compound, symmetry, case, method, remark, result, experimental value
zinc-blende CdSe, F-43m, -1% biaxial strain in the (001) plane, DFT-PBE, -, cell volume per atom 29.2 Å^3/atom, unstrained CdSe (P63mc): volume 28.05 Å³/atom (diffraction)
TiO2, "I-42d, #122", "(110) surface plane, against: Si", r2SCAN+rVV10, -, surface ionization potential (same functional as the slab calculation) 7.21 eV; surface χ (same functional as the slab calculation) 3.32 eV, "TiO2 (P42/mnm): surface ionisation energy 8.2 eV ((110) face); TiO2 (phase not stated): surface electron affinity 4.8 eV (single crystal, (110) face, derived from measured work function minus bulk Fermi level depth, UPS and conductivity)"
MgMn4ZnAs4, I-42m, -, r2SCAN+rVV10, -, mass density 4.91 g cm⁻³; energy of cohesion 3.38 eV per atom, -
wurtzite AlN, "P63mc, #186", -, RPBE, -, computed band-gap energy 4.16 eV, "band gap 5.9 eV (hexagonal, 293 K)"
MnOs3, P63/mmc, -, DFT-r2SCAN, -, mass density 18.71 g cm⁻³; energy of cohesion 6.93 eV per atom; DOS at the Fermi level 0.574 per eV per atom, -
KBa2Bi3O9, "P-3m1, #164", -, DFT-r2SCAN, -, enthalpy of formation -1.77 eV per atom, -
InSeBr, "R3m, #160", -, DFT-HSE06, -, cell volume per atom 32.4 Å^3/atom, -
RhTe3, "C2/m, #12", "wavelength: 633, thickness: 10", "r2SCAN, for the best-conducting or the mean polarisation", above a zero of ε1 at 1.47 eV that is too damped to count, Epl of the lowest plasmon mode (best-conducting or average polarization) 19.19 eV, -
RaSrSbH, "P4/nmm, #129", -, DFT-HSE06, -, computed band-gap energy 1.20 eV, -
PbCdSe2, "R-3m, #166", -, PET-OMAD-S (machine-learned potential), -, cell volume per atom 25.2 Å^3/atom, -
LiEuOTe, "P4/nmm, #129", -, the free ion's multiplets, -, theoretical free-ion effective moment per f ion at 300 K 3.1 μ_B, -
NaAuSe, "Cmcm, #63", -, "r2SCAN, of the electrons alone, at long wavelengths", -, refractive index anisotropy (Δn) 0.538; refractive index (RI) 2.431, -
TlRe3Te4Cl2, "P-1, #2", -, r2SCAN+rVV10, -, cell volume per atom 26.3 Å^3/atom, -
CrOBr, "Pmmn, #59", -, r2SCAN+U, -, computed minimum direct energy gap 1.83 eV, -
Yb2P, "R-3m, #166", -, DFT-r2SCAN, -, mass density 7.01 g cm⁻³; energy above the convex hull of competing phases 166 meV/atom; energy of cohesion 3.50 eV per atom; DOS at the Fermi level 2.65 per eV per atom, -
Mg4FeO5, "P-1, #2", -, r2SCAN+U, -, mass density 4.08 g cm⁻³; energy above the convex hull of competing phases 10 meV/atom, -